When BaMg2(AsO4)2 in R-3 is calculated with r2SCAN, the magnetic moment is 0.00 μB/atom. When Ni2Cu2Zn in C2/m is calculated with r2SCAN, the nearest neighbours (Cu–Cu) is 2.47 Å, the nearest neighbours (Ni–Ni) is 2.49 Å and the nearest neighbours (Ni–Zn) is 2.50 Å. When AlB3N4 in P-43m (at 4 GPa) is calculated with PBEsol, the lowest optical phonon at the zone centre (negative if imaginary) is 453.8 cm⁻¹, the mean lattice thermal conductivity at 300 K is 153.5 W/(m K) and the mean lattice thermal conductivity at 300 K with a single isotope of each element is 162.1 W/(m K). We ran r2SCAN on Au6In in P4/mmm (keeping the Au6Ag lattice) and found that its density of states within about 0.2 eV of the Fermi level is 0.305 states/eV per atom. When Pb6S5 in C2/m is calculated with HSE06+SOC, the undoped Seebeck coefficient with scattering by density of states (300 K) is 15 μV/K, the undoped Seebeck coefficient with scattering by density of states (600 K) is 18 μV/K and the undoped Seebeck coefficient with scattering by density of states (900 K) is 22 μV/K. Experiment gives C10H6Se2 (P-1) at ambient pressure a volume of 12.25 Å³/atom (298 K, diffraction). When C10H6Se2 in P-1 (P = 0.5 GPa) is calculated with rVV10, the volume is 11.3 Å³/atom. When Zr3Bi2Sb in Cmcm is calculated with M11-L, the density of states within about 0.4 eV of the Fermi level is 0.531 states/eV per atom. When C16H12CuN4O4 in C2/c is calculated with r²SCAN+rVV10, the magnetisation is 0.032 T. We ran rev-vdW-DF2 on the neutral point defect V(S) (next to 2 Mo and 1 Re) in Mo3ReS6Se2 in Pmm2 (24 atoms/cell) and found that its density of states within about 0.4 eV of the Fermi level is 0.208 states/eV per atom. When PtZnGa2 in Cmcm is calculated with r2SCAN, the field gradient Vzz (Zn) is -8.63 ×10²¹ V/m², the field gradient's asymmetry (Zn) is 0.72, the quadrupole coupling size (Zn) is 25.5 MHz, the highest NQR line (Zn) is 7.05 MHz, the field gradient Vzz (Ga) is -3.63 ×10²¹ V/m² and the field gradient's asymmetry (Ga) is 0.40. We ran r2SCAN on the (110) facet of YCr2Al20 in Fd-3m (outermost layer half a layer of CrAl, subsurface 2 Al) and found that its surface energy is 1.15 J/m2. When Sc6Ni5Ir in Cmmm is calculated with r2SCAN, the width of hyperbolic range is 0.00 eV and the mean interband ε2 from 800 to 2500 nm is 18. We ran r2SCAN on the (101) surface of Nb3Al2 in P4/mbm and found that its surface energy is 2.54 J/m2. When TiGeO3 in R-3 is calculated with HSE06, the computed least direct gap is 2.30 eV and the computed band gap with spin-orbit coupling is 1.84 eV. When HgMo(SO4)2 in R-3 is calculated with r²SCAN+U, the magnetic moment is 0.00 μB/atom. We ran r2SCAN on the (11-2) facet of Sr2InPaO6 in P2_1/c and found that its surface energy is 1.14 J/m2. When RbAg3ZrS4 in P-43m is calculated with r²SCAN+rVV10, the electrons per atom (filled shells, Rb 4p) is 6.0, the band centre from the valence band top (filled shells, Rb 4p) is -10.21 eV, the electrons per atom (filled shells, Ag 4d) is 9.8, the band centre from the valence band top (filled shells, Ag 4d) is -3.17 eV, the electrons per atom (filled shells, Zr 4d) is 2.9 and the electrons per atom (filled shells, S 3p) is 4.8. Experiment gives unstrained Fe0.3Ni0.7 (alloy, Fm-3m) a saturation moment per atom of 1.26 μB (magnetisation). We ran r2SCAN on Fe3Ni7 in C2/m (+4.5% biaxial strain parallel to (001), zero out-of-plane strain) and found that its magnetic moment is 1.46 μB/atom. We ran r2SCAN on Ba2Ho(BO3)2Cl in P2_1/m (300 K) and found that its lattice thermal conductivity (a) is 1.6 W/(m K), its lattice thermal conductivity (b) is 1.6 W/(m K) and its lattice thermal conductivity (c) is 1.2 W/(m K). When In3Al3As4P2 in Cm (P = 2 GPa) is calculated with PBEsol, the computed band gap is 1.01 eV. When Na2Ta2SeS3 in P3m1 is calculated with r2SCAN, the mean Bader basin volume (Na) is 8.8 Å³, the mean Bader basin volume (Ta) is 14.1 Å³, the mean Bader basin volume (Se) is 26.8 Å³ and the mean Bader basin volume (S) is 24.5 Å³. We ran r²SCAN+U on double perovskite Ca2FeTaO6 and found that its volume is 11.7 Å³/atom. We ran r²SCAN+SOC on electron carriers in MgZnSnSe4 in I-4 and found that its highest power factor over relaxation time (300 K) is 4.8 ×10¹⁰ W/(m K² s), its highest power factor over relaxation time (600 K) is 14 ×10¹⁰ W/(m K² s) and its highest power factor over relaxation time (900 K) is 24 ×10¹⁰ W/(m K² s). When positive charge carriers (holes) in ErAgS2 in I4_1md is calculated with HSE06, the highest power factor over relaxation time (300 K) is 18 ×10¹⁰ W/(m K² s), the highest power factor over relaxation time (600 K) is 39 ×10¹⁰ W/(m K² s) and the highest power factor over relaxation time (900 K) is 58 ×10¹⁰ W/(m K² s).